First-principles data

TaNb14Pt intermetallic (#65) / r2SCAN / formation energy per atom -0.11 eV atom⁻¹
lead cerium vanadium oxide PbCeV2O8 (#119) / r²SCAN+U+rVV10 / formation energy per atom -2.57 eV atom⁻¹
Sc5HfRh6 intermetallic (#65) / r2SCAN / formation energy per atom -1.05 eV atom⁻¹
D024 TiPd3 / AM05 / formation energy per atom -0.68 eV atom⁻¹ [experimental value: formation enthalpy = -260 kJ/mol]
tantalum ruthenium carbide Ta4RuC4 (#87) / r2SCAN / formation energy per atom -0.53 eV atom⁻¹
CrFe2Rh intermetallic (#119) / optB86b-vdW (remark: doubtful: it includes the strain energy of another functional's geometry) / formation energy per atom 0.01 eV atom⁻¹
calcium titanium nitride Ca4TiN4 (#2) / r2SCAN / formation energy per atom -1.35 eV atom⁻¹
Mg3Nb2O8 (Cmce) / r2SCAN / formation energy per atom -2.95 eV atom⁻¹
gold gallium sulfide AuGaS2 (#122) / r2SCAN / formation energy per atom -0.45 eV atom⁻¹
strontium iridium beryllium boride SrIr2BeB (#43) / r2SCAN / formation energy per atom -0.60 eV atom⁻¹
potassium silver indium selenide K2AgIn3Se6 (#15) / r²SCAN+D4 / formation energy per atom -0.91 eV atom⁻¹
Ca3SO6 (#148) / WC / formation energy per atom -2.51 eV atom⁻¹
tantalum niobium arsenide TaNb3As4 (#5) / LDA / formation energy per atom -0.72 eV atom⁻¹
LiOH·H2O (#12) / r2SCAN / formation energy per atom -1.36 eV atom⁻¹ [experimental value: formation enthalpy = -188.77 kcal/mol for LiOH(H2O) (single crystal, 298 K)]
HfRhPtAu intermetallic (#47) / r²SCAN+SOC / formation energy per atom -0.88 eV atom⁻¹
ScPtPdCu (Pmmm) / rMS-RPBEl / formation energy per atom -0.82 eV atom⁻¹
PtAu2Sn6 intermetallic (#162) / r2SCAN / formation energy per atom -0.15 eV atom⁻¹
Zn3CdSTe3 (#8) / PBEsol / formation energy per atom -0.46 eV atom⁻¹
yttrium zirconium arsenide Y4ZrAs5 (#87) / r2SCAN / formation energy per atom -1.70 eV atom⁻¹
indium aluminum sulfide InAlS2 (#2) / PET-OMat-S+D3(BJ) (machine-learned potential) / formation energy per atom -0.89 eV atom⁻¹
sodium nickel ruthenium oxide Na4NiRuO6 (#5) / r²SCAN+U / formation energy per atom -1.54 eV atom⁻¹
Ba5Ca2Rh3 intermetallic (#36) / r2SCAN / formation energy per atom -0.21 eV atom⁻¹
CaCoIrAs2 (I-4m2) / r2SCAN / formation energy per atom -0.60 eV atom⁻¹
In3GaP2As2 (#38) / LDA (remark: doubtful: it includes the strain energy of another functional's geometry) / formation energy per atom -0.22 eV atom⁻¹
Rh2PtCu2Al3 (Cmm2) / PBEsol / formation energy per atom -0.57 eV atom⁻¹
gallium niobium oxide GaNbO4 (#12) / SevenNet-l3i5+D3(BJ) (machine-learned potential) / formation energy per atom -2.26 eV atom⁻¹
ZrIr (Pm-3m) / rVV10 / formation energy per atom -0.80 eV atom⁻¹
TiVGe (I4/mmm) / MACE-MPA-0 (machine-learned potential) / formation energy per atom -0.57 eV atom⁻¹
Hf3TiS5Se3 (#8), freestanding sheet, 1-layer slab / HSE06+D3(BJ) (remark: doubtful: it includes the strain energy of another functional's geometry) / formation energy per atom -1.49 eV atom⁻¹
Hf3MoC3N (#38) / HSE06 (remark: doubtful: it includes the strain energy of another functional's geometry) / formation energy per atom -1.03 eV atom⁻¹
Ta4GeSiN2 (#187) / HSE06 (remark: doubtful: it includes the strain energy of another functional's geometry) / formation energy per atom -0.60 eV atom⁻¹
RbPTeO5 (P-1) / r2SCAN / formation energy per atom -1.94 eV atom⁻¹